Calculated properties

With GFN1-xTB (tight binding), we obtain for hexagonal TiMoS4 [No. 187] (remark: doubtful: it relaxed to a cell whose proportions differ from the given one's by over 8%) an elastic modulus C33 of 80.82 GPa, an elastic modulus C44 of 3.65 GPa and a polycrystalline Poisson's ratio ν (Hill average) of 0.347. With DFT-r2SCAN, we obtain for KCuO2 [Cmcm] a volumetric mass density of 3.24 g/cm3, an energy above the convex hull of competing phases of -82 meV atom⁻¹ and a cohesion energy of 3.77 eV/atom. With r2SCAN+rVV10, we obtain for triclinic P2TeO7 [No. 2] a volume per atom of 12.5 Å³ per atom. Calculations on a free-standing 2D crystal of trigonal Al2SeS [No. 156] (2 layers) with MACE-MPA-0+D3(BJ) (machine-learned potential) yield a cleavage energy Ecl of 0.25 J m⁻². Calculations on hexagonal Fe3Al10 [No. 194] (no spin) with DFT-r2SCAN yield a volumetric mass density of 4.00 g/cm3, a cohesion energy of 4.02 eV/atom and a N(EF) of 0.682 per eV per atom. With r2SCAN+U, we obtain for In3CrO6 [R3] a volume per atom of 12.3 Å³ per atom. With DFT-PBEsol, we obtain for rhombohedral GaAlAsSb [No. 160] an electron band mass of 0.08 m0. With DFT-PBE, we obtain for Nb6AlSn [Pm-3] a computed bandgap of 0.00 eV. With DFT-PBEsol, we obtain for rhombohedral ScInN2 [No. 160] (+0.75% uniaxial strain along [11-20]) a lattice parameter a of 3.480 angstrom, a c-axis lattice parameter of 16.82 angstrom, a volumetric mass density of 5.274 g/cm3, a mean NN distance of 2.101 angstrom, a distance from scandium to the closest atom in its first coordination shell of 2.075 angstrom and a distance from scandium to the furthest atom in its first coordination sphere of 2.106 angstrom. Calculations on cubic B3AsSe3S3 [No. 205] (gap: HSE06, wavelength: 589, thickness: 500) with r2SCAN with independent particles and HSE06's gap, at 589 nm yield a refractive index at 589 nm (for photon energies below the direct gap) of 2.27 and a double refraction at 589 nm (if that is longer than the direct-gap wavelength) of 0.000. Calculations on AuCu [P4/mmm] (on the lattice of NiCu) with DFT-r2SCAN yield a basal-plane resistivity due to electron-phonon scattering at 300 K of 1.359 μΩ cm, a 300 K lattice-scattering resistivity along c of 1.127 μΩ cm, an EPC constant λ of 0.097 and an electron mean free path at 300 K of 66.81 nm. Experiment gives unstrained AuCu (Fm-3m) a resistivity of 14 μΩ cm (atomically disordered). With DFT-PBE, we obtain for GdFeO3 [Pnma] a computed lowest direct bandgap of 0.61 eV. Experimentally, GdFeO3 (Pnma) has a band gap of 2.21 eV (powder, UV-vis absorption). With DFT-r2SCAN, we obtain for tetragonal Sc2B2O5F2 [No. 121] a volumetric mass density of 2.98 g/cm3, an energy above the convex hull of competing phases of 103 meV atom⁻¹ and a cohesion energy of 6.62 eV/atom. Calculations on tetragonal ZrBeAs [No. 129] with the learned potential PET-MAD, at its own relaxed structure and not DFT's yield a V0 (MLIP-relaxed structure) of 15.20 Å³ per atom, a ML-potential energy of formation for structures optimised with the same potential of -0.552 eV/atom and a MLIP energy above competing phases (MLIP-relaxed structures) of 356 meV atom⁻¹. With DFT-PBEsol, we obtain for ZnO (-1.6% biaxial strain in the (0001) plane) a minimum optical phonon frequency ω_min at the Γ point (imaginary modes negative) of 83.02 cm⁻¹, an average κL at 300 K of 46.15 W/m·K, a lattice thermal conductivity perpendicular to the c axis at 300 K of 42.43 W/m·K, a c-axis phonon thermal conductivity κph at T = 300 K of 53.58 W/m·K and an average lattice thermal conductivity of the isotopically pure crystal at 300 K of 51.58 W/m·K. In experiments on unstrained ZnO (P63mc), the thermal conductivity is 0.6 W/(cm K) and the thermal conductivity is 54 W/(m K) (single crystal, along c, 300 K). In experiments on unstrained ZnO (wurtzite, P63mc), the thermal conductivity is 60 W/(m K) (in the basal plane). With DFT-r2SCAN, we obtain for monoclinic AgPbF8 [No. 10] a site magnetic moment (max.) of 0.43 μ_B, a Js of 0.00 T and an energy of the lowest non-ferromagnetic order relative to the ferromagnetic state of -5 meV per magnetic atom. Calculations on tetragonal WMoCuAl5 [No. 123] with revPBE yield a computed bandgap of 0.00 eV. Calculations on cubic CaTiO3 (started as Pm-3m) with TPSS yield a computed bandgap of 1.99 eV. When CaTiO3 (orthorhombic, Pnma) is measured, the band gap is 3.6 eV. Calculations on the (100) surface of LaPd2Sb2 [P4/nmm] (6.9 Å film) with DFT (LDA) yield a work function Φ of 4.33 eV. With r2SCAN+rVV10, we obtain for PbAlI5 [I-4] a net magnetization of 0.00 μB per atom. With PBE+D3(BJ), we obtain for a sheet of MoVS4 [Pmmn] (2 layers) a cleavage energy Ecl of 0.61 J m⁻². Calculations on rhombohedral B2AsSb [No. 160] (-1.5% uniaxial strain along [0001]) with DFT (LDA) yield a computed bandgap of 0.77 eV. Calculations on Nb2VN3 [P-62m] with DFT-r2SCAN yield a volumetric mass density of 7.09 g/cm3, a cohesion energy of 6.61 eV/atom and a N(EF) of 0.201 per eV per atom. With PET-MAD-S 1.6+D3(BJ) (machine-learned potential), we obtain for a sheet of 4H-PbI2 [P63mc] (2 layers) a cleavage energy Ecl of 0.19 J m⁻².